DFT results

formula & space group & system & observed & functional & remark & volume [Å3/atom] \\
\hline
tetragonal La$_2$NiN$_2$ & No. 139 & - & - & HSE06 & - & 16.9 \\
hexagonal Ca$_3$La$_3$(BO$_3$)$_5$ & No. 186 & - & volume 11.81 Å³/atom (diffraction) & r2SCAN & - & 11.8 \\
monoclinic RbLiPuCl$_5$ & No. 15 & - & - & r2SCAN+U & - & 31.9 \\
rhombohedral SnGe$_3$Si$_2$N$_8$ & No. 166 & - & - & PET-OMat-S (machine-learned potential) & - & 10.2 \\
orthorhombic Hf$_2$C & No. 62 & - & - & r2SCAN & - & 16.4 \\
triclinic Rb$_2$NbSe$_3$ & No. 2 & - & - & r2SCAN+rVV10 & - & 34.8 \\
Ga3Al5 & Cmmm & - & - & r2SCAN & - & 16.4 \\
trigonal YCu$_3$S$_3$ & No. 162 & - & - & r2SCAN & - & 17.4 \\
Hf2ZrGe2 & P4/mbm & - & - & r2SCAN & - & 19.0 \\
tetragonal V$_2$Pt$_3$ & No. 139 & - & - & r2SCAN & - & 14.3 \\
tetragonal NpNi$_2$Si$_2$ & No. 139 & (110) in-plane biaxial strain of +2.25% & - & r2SCAN & doubtful & 15.3 \\
tetragonal Mg$_2$Ir$_5$AlP$_2$ & No. 127 & - & - & r2SCAN & - & 14.5 \\